Simulation summary

Calculations on FRb3Se in #221 with HSE06 yield a computed bandgap of 2.9 eV.

With LDA, we obtain for HfPt3S8 in #164 (-3% equibiaxial strain in (0001)) a computed bandgap of 0.3 eV.

With r2SCAN+rVV10, we obtain for Cl6HoSrTl in #163 (remark: 4f levels left out) a computed bandgap of 4.7 eV.

With evGW0@PBEsol, we obtain for C2Cl4N3P in #63 a computed bandgap of 6.3 eV.

Calculations on Mg5Sb4Sr in #164 with HSE06 yield a computed bandgap of 0.9 eV.

Calculations on Co6Zn3Si2Ge in Cmmm with HSE06 yield a computed bandgap of 0.0 eV.

Calculations on the (1 0 0) surface plane of Hf2N4NbZr in #119 (4.5 Å thick) with HSEsol yield a computed bandgap of 0.0 eV.

Calculations on AlAsSe in #11 with HSE06+D3 yield a computed bandgap of 1.8 eV.

Calculations on CaF8PbZn2 in #82 with HSE06 yield a computed bandgap of 6.5 eV.

Calculations on IPaS2 in #59 with HSE06 yield a computed bandgap of 1.6 eV.

With HSE06, we obtain for AlMg2NaSe4 in #121 a computed bandgap of 3.6 eV.

With v2-sregTM, we obtain for the (1 0 1) surface plane of RhTa2 in #140 (11.9 Å thick) a computed bandgap of 0.0 eV.

Measurements on unstrained ZnS (zincblende, F-43m) find a band gap of 3.8 eV (direct). With HSE06, we obtain for B1 zinc sulfide (-2.4% equibiaxial strain in (001)) (remark: doubtful) a computed bandgap of 0.5 eV.

With HSE06, we obtain for GePt2Zr in #63 a computed bandgap of 0.0 eV.

With B3LYP, we obtain for C4GeN4O4 in #14 (in the C4N4O4Si lattice) a computed bandgap of 7.0 eV.

Calculations on C10H22O4SeSn2 in #2 with HSE06 yield a computed bandgap of 5.0 eV.

With HSE12s, we obtain for Al3BN6Sc2 in #146 a computed bandgap of 4.7 eV.

With WC, we obtain for AlBaGa3 in #107 a computed bandgap of 0.0 eV.

Calculations on HgO5Ti2 in #2 with r2SCANh yield a computed bandgap of 4.4 eV.

With PBEsol, we obtain for Al3Au2Zn in #224 a computed bandgap of 0.0 eV.

With r2SCAN50, we obtain for AgPO3 in C2/m a computed bandgap of 5.6 eV.

With HSE06, we obtain for Br6CuPuRb2 in #12 a computed bandgap of 3.0 eV.

Calculations on Cs2PoSe2V in #12 with HSE06 yield a computed bandgap of 1.7 eV.

Experiment gives GeS2 (amorphous) an optical gap of 3.15 eV. Calculations on germanium disulfide-II with B3PW91 yield a computed bandgap of 4.0 eV.

With HSE06, we obtain for Ti5MoC3N3 in P3m1 a computed bandgap of 0.0 eV.

Calculations on SrCO3 in R3m (+2% uniaxial strain along [1-100], other dimensions held) with HSE06 yield a computed bandgap of 6.2 eV.

Calculations on AlYZn2 in #166 (in the YPd2Al lattice) with HSEsol yield a computed bandgap of 0.0 eV.

Experiment gives ScN (rock salt, Fm-3m) a band gap of 1.2 eV (ARPES). Calculations on scandium nitride in #187 with LDA yield a computed bandgap of 0.0 eV.

With HSE06, we obtain for Ag2AsKO4 in #121 a computed bandgap of 1.8 eV.

Calculations on Fr5Br4Cl in Immm with HSE06 yield a computed bandgap of 5.0 eV.

With HSE06, we obtain for α-AsLiO6U a computed bandgap of 4.5 eV.

Calculations on CdMgSSe in #25 with HSE06 yield a computed bandgap of 2.6 eV.